Computed values

AsHf2NiP (space group P63/mmc) / r2SCAN / G-modulus 80.8 GPa / Young's modulus E 208 GPa / negative ratio of transverse to axial strain 0.29 / density ρ 10.6 g/cm³ / bulk modulus (K) 160 GPa / A^U 0.26
Be3C4Sc2Si (space group P-3m1) / r2SCAN / G-modulus 196 GPa / Young's modulus E 443 GPa
BaCu6As2 (space group P4/mmm) / r2SCAN / G-modulus 27.4 GPa / Young's modulus E 73.5 GPa / negative ratio of transverse to axial strain 0.34 / density ρ 7.29 g/cm³ / bulk modulus (K) 76.3 GPa / A^U 4.0
Ba3Ni7B2 (space group R-3m) / r2SCAN / G-modulus 27 GPa / Young's modulus E 73 GPa
B2Ir2NiY (space group Cmmm) / r2SCAN / G-modulus 136 GPa / Young's modulus E 342 GPa / negative ratio of transverse to axial strain 0.26 / density ρ 12.2 g/cm³ / bulk modulus (K) 237 GPa / A^U 0.15
ordered Mg0.5Zn0.5O (space group Pmc21) / r2SCAN / G-modulus 46 GPa / Young's modulus E 124 GPa
C6Cs2KMnN6 (space group P21/c) / r2SCAN / G-modulus 5.2 GPa / Young's modulus E 14.1 GPa / negative ratio of transverse to axial strain 0.35 / density ρ 2.42 g/cm³ / bulk modulus (K) 15.7 GPa / A^U 0.89
HfTiN (space group Cmmm) / r2SCAN / G-modulus 114 GPa / Young's modulus E 289 GPa / negative ratio of transverse to axial strain 0.27 / density ρ 9.64 g/cm³ / bulk modulus (K) 207 GPa / A^U 1.3
MgRhBi (space group P21/c) / r2SCAN+rVV10 / G-modulus 32 GPa / Young's modulus E 86 GPa
CuOSbSe2Sr (space group P21/m) / r2SCAN / G-modulus 26.0 GPa / Young's modulus E 66.9 GPa / negative ratio of transverse to axial strain 0.29 / density ρ 5.82 g/cm³ / bulk modulus (K) 51.0 GPa / A^U 0.46
c-Zr3N4 (space group I-43d) / r2SCAN / G-modulus 110 GPa / Young's modulus E 277 GPa / negative ratio of transverse to axial strain 0.26 / density ρ 7.03 g/cm³ / bulk modulus (K) 194 GPa / A^U 0.07 [measured: density 7.15 g/cm³ (cubic (c-Zr3N4)), bulk modulus 217 GPa (give or take 20, corrected for porosity, by picosecond laser ultrasonics, on a porous, oxygen-bearing polycrystal); Zr3N4 (Pnma): Young's modulus 171.5 GPa (film, mean of five paired hardness and modulus readings)]
Na2Re3S6 (space group C2/c) / r2SCAN / G-modulus 23.6 GPa / Young's modulus E 59.2 GPa / negative ratio of transverse to axial strain 0.25 / density ρ 5.96 g/cm³ / bulk modulus (K) 39.9 GPa / A^U 0.65